DFT-r2SCAN predicts that hexagonal MnSe2Zr6 (P-62m) has a net magnetic moment μ of 0.2 Bohr magnetons per atom. r2SCAN+U+rVV10 gives monoclinic Cl8Ga2Mn (Pc) a net magnetic moment μ of 0.5 Bohr magnetons per atom. DFT-r2SCAN gives Mn3Ta2O8 (I41/a) (remark: in its own antiferromagnetic order) a net magnetic moment μ of 0.0 Bohr magnetons per atom. DFT-r2SCAN gives Cu3S4 (Fd-3m) a net magnetic moment μ of 0.0 Bohr magnetons per atom. TASK predicts that triclinic Ir2MnNi6 (P-1) (remark: not the ground state) has a net magnetic moment μ of 1.0 Bohr magnetons per atom. DFT-r2SCAN gives Zr3FeN (Cmcm) a net magnetic moment μ of 0.0 Bohr magnetons per atom. DFT-r2SCAN gives monoclinic Cr2Mn15Zr2 (Cm) a net magnetic moment μ of 0.0 Bohr magnetons per atom. DFT-r2SCAN gives tetragonal Hf2InRh2 (P4/mbm) a net magnetic moment μ of 0.0 Bohr magnetons per atom. DFT-r2SCAN gives orthorhombic C2CoGd (Amm2) a net magnetic moment μ of 1.7 Bohr magnetons per atom. r2SCAN+U+rVV10 gives NaPbCu2Br6 (C2/c) a net magnetic moment μ of 0.0 Bohr magnetons per atom. r2SCAN+rVV10 predicts that KUTiTe5 (Pmma) has a net magnetic moment μ of 0.0 Bohr magnetons per atom. As measured, Fe2Sc (P63/mmc) has a net moment of 0.773 μB/atom (at 4 K, from magnetisation isotherms, on a powder). r2SCANh gives C14 Fe2Sc a net magnetic moment μ of 1.3 Bohr magnetons per atom. DFT-r2SCAN predicts that orthorhombic BaCaSb4Sn2 (Cmme) has a net magnetic moment μ of 0.0 Bohr magnetons per atom. r2SCANh gives pyrochlore KO6Os2 (remark: in its own antiferromagnetic order) a net magnetic moment μ of 0.0 Bohr magnetons per atom. r2SCAN+rVV10 gives hexagonal FeK6S4 (P6_3mc) a net magnetic moment μ of 0.0 Bohr magnetons per atom. DFT-PBEsol gives cubic F6FeLa (Fm-3m) a net magnetic moment μ of 0.6 Bohr magnetons per atom. DFT-r2SCAN gives tetragonal Ga4Ti5Zn (P4/mmm) a net magnetic moment μ of 0.0 Bohr magnetons per atom. r2SCAN+U predicts that Ni3OF5 (P1) has a net magnetic moment μ of 0.0 Bohr magnetons per atom. DFT-r2SCAN predicts that rhombohedral Nb3Pt2V3 (R32) has a net magnetic moment μ of 0.1 Bohr magnetons per atom. Experiment gives unstrained Fe3Ge (Fm-3m) a saturation moment per atom of 1.323 μB (saturation magnetisation). DFT-HSE06 predicts that cubic Fe3Ge (Fm-3m) (uniaxial strain ∥ [111]: -2.4%) has a net magnetic moment μ of 2.1 Bohr magnetons per atom. r2SCAN+rVV10 gives K3ScPu2S6 (C2/m) a net magnetic moment μ of 0.0 Bohr magnetons per atom. DFT-r2SCAN predicts that a (110)-oriented film of Co2Fe3Mn2 (about 11 Å thick, orientation given in the ordered crystal's axes, with platinum in place of the outermost cobalt) has a net magnetic moment μ of 2.6 Bohr magnetons per atom. DFT-r2SCAN predicts that CrFeSi (Cmmm) has a net magnetic moment μ of 0.0 Bohr magnetons per atom. r2SCAN+rVV10 gives cubic Cs3Sb (Fm-3m) a net magnetic moment μ of 0.0 Bohr magnetons per atom.